Calculated properties

CaSb₂Te₄ (R3̄m, rhombohedral) (T = 300 K) was studied in r2SCAN+rVV10, where its median mean free path of heat carriers equals 20 nm, its median heat-carrier speed equals 1.4 km s⁻¹ and its τ_median of heat-conducting phonons equals 13 ps.
Within r2SCAN+rVV10, Cs₈I₄Cl₃F (R3̄m, rhombohedral) is found to have a calculated band-gap energy of 4.24 eV.
Mobile holes (h⁺) in Zr₂Ni₂AlBi (I4̄2d, tetragonal) was studied in r2SCAN + SOC (remark: The undoped crystal's own electrons and holes change the coefficient by 10 μV/K or more up to 10¹⁹ per cm³ at 600 K and up to 10²⁰ at 900 K, and the second set's often at heavier doping and lower temperature too. Those values, of which some even have their sign reversed, hang on the gap, and on giving electrons and holes the same relaxation time. HSE06 gives these bands a gap of 0.68 eV), where its absolute Seebeck coefficient S(T = 900 K) at doping level N = 1e+18 cm⁻³ equals -301 μV/K, its absolute Seebeck coefficient S(T = 900 K) at doping level N = 1e+19 cm⁻³ equals -157 μV/K, its absolute Seebeck coefficient S(T = 900 K) at doping level N = 1e+20 cm⁻³ equals 383 μV/K and its absolute Seebeck coefficient S(T = 900 K) at doping level N = 1e+21 cm⁻³ equals 242 μV/K.
forsterite (Mg2SiO4) (Pnma) was studied in r²SCAN, where its shear modulus of a randomly oriented polycrystal equals 83.8 GPa, its polycrystalline elastic modulus E equals 208 GPa, its aggregate Poisson's ratio equals 0.238, its elastic modulus C11 equals 206 GPa, its elastic modulus C12 equals 73.4 GPa and its elastic modulus C13 equals 69.0 GPa. Experimentally, it has a shear modulus of 80.5 GPa (forsterite), a Young's modulus of 198 GPa (296 K, from the bulk modulus and Poisson's ratio measured by Chung) and a Poisson's ratio of 0.238 (300 K, isotropic average from elastic moduli).